crystal & symmetry & system & theory & remark & result & experiment \\
\hline
IrAsS₄ (100) surface & C2/m, No. 12 & terminated by S over S and IrAs, from the bulk band edges & r2SCAN+rVV10 & - & surface electron affinity (EA) 5.66 eV & - \\
La2GaTe & Cmcm & - & r2SCAN+rVV10 & - & mean atomic volume 31.1 Å3/atom & - \\
ZrSi₄C₅ & P3m1, No. 156 & - & GFN1-xTB (tight binding) & without LO-TO splitting & highest optical phonon frequency at Γ 830 cm^-1 & - \\
zirconium sulfide ZrS₂ & P6₃mc, No. 186 & - & r2SCAN+rVV10 & - & shear modulus 22.2 GPa; Young's modulus 55.3 GPa; Poisson's ratio σ 0.25; ρ_calc 3.72 g/cm^3; bulk modulus −V(∂P/∂V) 27.9 GPa; universal elastic anisotropy index 7.9 & ZrS2 (P-3m1): density = 3.81 g/cm³, bulk modulus = 32.7 GPa (powder, synchrotron XRD without pressure medium) \\
ZnMg₂SeS₂ & Cmc2₁, No. 36 & - & r²SCAN & - & abs(C_Q) for S 5.60 MHz; highest nuclear quadrupole resonance frequency of sulfur 2.80 MHz & - \\
gadolinium molybdenum oxide Gd₂MoO₆ & I4₁/acd, No. 142 & - & r2SCAN+U & - & ρ_calc 7.00 g/cm^3; energy above the convex hull of competing phases 11 meV atom⁻¹ & - \\
YMgZn2Ga2 & P-3m1 & - & r²SCAN & metallic, and in good metals electrons carry most of the heat & K/G 1.44; speed of longitudinal sound waves 4.98 km/s; transverse speed of sound 2.99 km/s; average sound velocity 3.31 km/s; θ_Debye 373 K; minimum lattice thermal conductivity 0.88 W m-1 K-1 & - \\
Nb3Cr & Immm & - & MACE-MPA-0 (machine-learned potential) & - & softest optical mode frequency at q = 0 (negative if unstable) 131.9 cm^-1 & - \\